{"formula": "NiScBC", "sg": "No. 129", "xc": "r2SCAN", "permittivity at 633 nm (ε1)": 4.3, "permittivity at 633 nm (ε2)": 19}
{"formula": "Al5N3As2", "sg": "No. 139", "xc": "PBEsol", "volume [Å³ per atom]": 13.0}
{"formula": "CdLaAsO", "sg": "No. 129", "case": "carriers: holes", "xc": "a thermal average over PBEsol's bands (fitted to HSE06's, with spin-orbit coupling)", "holes' conductivity mass on HSE06's bands [mₑ]": 0.483}
{"formula": "V3B4", "sg": "No. 71", "xc": "isotropic Eliashberg theory in r²SCAN", "superconducting temperature by isotropic Eliashberg theory [K]": 0.0}
{"formula": "TiNiTe3", "sg": "No. 148", "xc": "r2SCAN", "root-mean-square Fermi velocity [10⁵ m/s]": 2.57, "plasma frequency along a [eV]": 1.49, "plasma frequency along b [eV]": 1.49, "plasma frequency along c [eV]": 1.75}
{"formula": "ZnGaAlTe4", "sg": "I-4", "xc": "r2SCAN", "powder d [pm/V]": 55.9, "largest d with pump and harmonic polarised alike [pm/V]": 76.4, "Miller ratio [pm/V]": 0.153}
{"formula": "Mg5Ca3LiP5S", "sg": "No. 156", "xc": "HSEsol", "calculated least direct gap [eV]": 1.84, "density [g/cm³]": 2.33, "energy above competing phases [meV/atom]": 14}
{"formula": "kotulskite (PdTe)", "sg": "No. 194", "expt.": "resistivity 61.7 μΩ cm (NiAs-type hexagonal, single crystal, 300 K, four-probe resistivity)", "xc": "PBEsol with spin–orbit coupling", "resistivity at 300 K [μΩ cm]": 27.0}
{"formula": "Al7P2As3N2", "sg": "R3m", "xc": "SevenNet-l3i5 (machine-learned potential)", "elastic constant C11 [GPa]": 87.05, "elastic constant C12 [GPa]": 116.3, "elastic constant C13 [GPa]": 46.83, "elastic constant C33 [GPa]": 171.8, "elastic constant C44 [GPa]": 27.86}
{"formula": "Ba5B4O10F2", "sg": "No. 15", "xc": "r2SCAN", "rms displacement at 298 K (O, a) [Å]": 0.127, "rms displacement at 298 K (O, b) [Å]": 0.113, "rms displacement at 298 K (O, c) [Å]": 0.133, "rms displacement at 298 K (F, a) [Å]": 0.146, "rms displacement at 298 K (F, b) [Å]": 0.123, "rms displacement at 298 K (F, c) [Å]": 0.111}
{"formula": "Cr2Mn3H5", "sg": "I4/mmm", "case": "(001) surface", "xc": "r2SCAN", "work function [eV]": 4.05}
{"formula": "AgAlP2S6", "sg": "Fdd2", "xc": "r2SCAN", "energy above hull [meV/atom]": 0.0, "cohesive energy [eV/atom]": 3.63, "density [g/cm³]": 2.89}
{"formula": "zircon-type ScAsO4", "sg": "I41/amd", "case": "Mg on Sc's site, in the growth that favours it most", "xc": "r²SCAN with HSE06 band edges", "formation energy with Fermi level at valence band top (charge 0) [eV]": 2.43, "formation energy with Fermi level at valence band top (charge -1) [eV]": 3.53}
{"formula": "InCuLa4", "sg": "No. 15", "xc": "r2SCAN", "states at the Fermi level per eV per atom of its element (La 5d)": 1.13, "states at the Fermi level per eV per atom of its element (La 4f)": 0.11, "states at the Fermi level per eV per atom of its element (Cu 3d)": 0.10, "states at the Fermi level per eV per atom of its element (In 5s)": 0.032, "states at the Fermi level per eV per atom of its element (In 5p)": 0.52}
{"formula": "AlMo2TaB8", "sg": "No. 191", "xc": "PET-OMAD-S (machine-learned potential)", "lowest optical phonon at the zone centre (negative if imaginary) [cm⁻¹]": 89.90}
{"formula": "Sn2Si3", "sg": "No. 160", "case": "on the lattice of Ge2Si3", "xc": "AM05", "density of states within about 0.2 eV of the Fermi level [states/eV per atom]": 0.091}